Simulation summary

compound, space group, functional, atomic volume [Å³ per atom], measured
C4H12N18O4Zn, "P21/c, monoclinic", r2SCAN+rVV10, 9.0, "volume 9.57 Å³/atom (293 K, diffraction)"